First-principles data

At the r²SCAN+rVV10 level, C32H24N2O2 (space group P-1) shows an electron density-of-states effective mass of 10 m_e, an effective density of states at the conduction band edge at 300 K of 7.9e+20 cm⁻³, a gap to the next-higher conduction band of 0.04 eV, a mh* of 2.7 m_e, a valence-band density-of-states effective mass of 5.1 m_e and an effective density of states in the valence band at 300 K of 2.9e+20 cm⁻³. At the HISS level, V₂ZrN (space group Cmmm) shows an average volume per atom of 13 Å^3/atom. At the r2SCAN meta-GGA level, Ti₂CrCo (space group Fm3̄m) shows a mean Bader atomic volume of titanium of 10.8 Å^3, a mean Bader atomic volume of chromium of 16.6 Å^3 and a mean Bader atomic volume of cobalt of 18.1 Å^3. At the HSE06 hybrid DFT level, Sc₃ZnIn₃Si₂ (space group P6̄2m) shows a density of states within about 0.2 eV of the Fermi energy of 0.414 states/eV per atom. According to HSE06 hybrid DFT, CePtSnH₂ (space group P6₃/mmc) has a calculated bandgap energy of 0.0 eV. According to HSE06 hybrid DFT, BaHgGa₂Cl₈ (space group R3̄) has a calculated Eg (direct) of 3.56 eV, a calculated Eg (with SOC) of 3.42 eV and a calculated lowest direct energy gap with spin–orbit effects of 3.58 eV. According to r2SCAN meta-GGA, Ba₂CaAu₄Sn₃ (space group P4̄m2) has a first-neighbor distance r(Au–Sn) of 2.73 angstrom, a first-neighbor distance r(Ca–Au) of 2.92 angstrom and a first-neighbor distance r(Ba–Au) of 3.58 angstrom. At the r²SCAN with the coupling to phonons level, Ti3PN (space group Cmcm) shows a r2SCAN electronic specific heat coefficient γ, including any spin-orbit correction of 5.83 mJ/(mol K²). At the AM05 level, Sn₂LaTaO₆ (space group R3̄) shows an E_form of -2.3 eV atom⁻¹. At the r2SCAN meta-GGA level, Sc₂Se₂S (space group Immm) (T = 300 K) shows a v_median of heat carriers along the axis of smallest κ of 2.0 km s⁻¹ and a τ_median of heat carriers along the axis of smallest κ of 31 ps. At the r2SCAN meta-GGA level, Pd₉Al₂Sb (space group P4/mmm) shows an EFG tensor eigenvalue Vzz for Al of -0.04 ×10²¹ V/m², an EFG tensor eigenvalue Vzz for Sb of 4.18 ×10²¹ V/m², an EFG asymmetry (Sb) of 0.00, a Sb quadrupolar coupling magnitude of 54.9 MHz and a highest Sb NQR frequency of 16.5 MHz. At the r2SCAN meta-GGA level, AgAsO₃ (space group R3̄) shows an E above hull of 0.0 meV atom⁻¹, a cohesive energy of 3.84 eV atom⁻¹ and a mass density of 6.43 g/cm3. At the r2SCAN meta-GGA level, CoPSe (space group P2₁/c) shows a Pugh's ratio B/G of 1.27, a longitudinal speed of sound of 6.74 km s⁻¹, a transverse sound velocity of 4.17 km s⁻¹, an average sound speed v_avg of 4.60 km s⁻¹, a Debye characteristic temperature of 557 K and a κ_min of 1.4 W m-1 K-1. According to mBJ, CsLiZn₂P₂ (space group P3̄m1) has a hole eff. mass (directional harmonic avg.) of 0.354 m_e. At the r2SCAN meta-GGA level, Cu₂Zn₄Al (space group Cmmm) shows a mass density of 7.35 g/cm3. At the r2SCAN meta-GGA level, Na3CuH4 (space group Pmn21) shows a mean Bader atomic volume of sodium of 10.5 Å^3, a mean Bader atomic volume of copper of 21.1 Å^3 and a mean Bader atomic volume of hydrogen of 13.8 Å^3. According to r2SCAN meta-GGA, MoFeNi₆ (space group P4/mmm) has a magnetization of 0.77 T and a spin polarization of the density of states at the Fermi level of 31 %. According to an estimate of Ce³⁺'s light (r²SCAN+U ΔSCF and a learned potential's force constants, scaled to measurement), LaYO3 (space group R-3) has an estimated Ce³⁺ 5d→4f emission energy of 2.37 eV. According to r2SCAN meta-GGA, Sc₇Mg₅ (space group Cm) has a fractional change in magnetic moment per fractional change in volume of 0.30 and a bulk modulus of 48.5 GPa. According to r2SCAN meta-GGA, Mg3Pt4Sn (space group I4/mmm) has a Pt 5d orbital occupancy per atom of 9.3, a centroid of the occupied Pt 5d PDOS (EF = 0) of -3.73 eV, a Sn 5s orbital occupancy per atom of 1.5, a centroid of the occupied Sn 5s PDOS (EF = 0) of -8.66 eV, a Sn 5p orbital occupancy per atom of 3.1 and a centroid of the occupied Sn 5p PDOS (EF = 0) of -4.74 eV. According to r²SCAN+rVV10, In₃Te₄ (space group R3̄m) has an interlayer sliding barrier of 1.88 meV/Å^2 and an energy barrier for interlayer sliding at the more resistant gap if two exist of 1.88 meV/Å^2. At the r²SCAN+rVV10 level, a D03 Fe₃Si(111)/cubic CaF₂(111) junction shows a shortest interatomic distance across the interface of 2.03 angstrom and an interface dipole potential of 1.32 eV. At the r2SCAN meta-GGA level, HoMn₄Al₈ (space group I4/mmm) shows an EFG tensor eigenvalue Vzz for Mn of -3.11 ×10²¹ V/m², an EFG asymmetry (Mn) of 0.42, a Mn quadrupolar coupling magnitude of 24.8 MHz and a highest Mn NQR frequency of 7.21 MHz. At the r²SCAN with HSE06 band edges level, substitutional F on the O site (F_O) in Ag₂VO₂(AsO₄) (space group P1̄) (2i site at (0.17, 1.0, 0.26), under the growth conditions most favorable for the defect) shows a charge-state +1 formation energy (EF at the VB maximum) of -0.64 eV, a charge-state 0 formation energy (EF at the VB maximum) of 1.49 eV and a charge-state -1 formation energy (EF at the VB maximum) of 3.00 eV. According to r²SCAN+rVV10, AuPuI₆ (space group P1̄) has an Au 5d orbital occupancy per atom of 9.3, a VBM-referenced center of mass of the occupied Au 5d partial DOS of -4.53 eV, a Pu 6d orbital occupancy per atom of 1.9, a Pu 5f orbital occupancy per atom of 5.4, a VBM-referenced center of mass of the occupied Pu 5f partial DOS of -0.66 eV and an I 5p orbital occupancy per atom of 5.2. At the r²SCAN+U level, NaFeP2O6F2 (space group P21/c) shows a hole effective mass at 2° from the a axis of 8.3 m_e. At the GGA-PBEsol level, the (101̄1) TiCrGe surface (space group P6̄2m) shows a γ_surf of 2.3 J/m^2. According to r²SCAN with HSE06 band edges, substitutional N on the O site (N_O) in Bi₂Al₄O₉ (space group Pbam) (4g site at (0.14, 0.07, 0)) (remark: further charges may be stable) has a transition level (+2/0) above Ev of 0.67 eV, a transition level (+2/0) below Ec of 3.42 eV, an acceptor level (0/-1) above Ev of 1.72 eV and an acceptor level (0/-1) below Ec of 2.38 eV. At the r²SCAN+U level, Li₄NiFeO₆ (space group C2) shows an effective mass of holes in the a direction of 7.2 m_e and a hole mass along the b-axis of 16 m_e. According to r²SCAN+rVV10, Na₂(NH₃)₃BC₃N₃ (space group Cmc2₁) has a hole eff. mass (c direction) of 1.5 m_e, an effective mass of holes in the a direction of 4.8 m_e and a hole mass along the b-axis of 20 m_e. As measured, Al on Al2O3 has a Schottky barrier for electrons of 2 eV (passive film grown on the metal, in electrolyte, internal photoemission). According to r²SCAN+rVV10 with HSE06 band edges, Al(111) on Al2O3(0001) (corundum structure) has a barrier height ΦBn of 4.41 eV. According to GGA-PBEsol, Cs₂Li₄Br₅Cl (space group I4̄2m) (at a pressure of 1 GPa) has an average volume per atom of 27 Å^3/atom.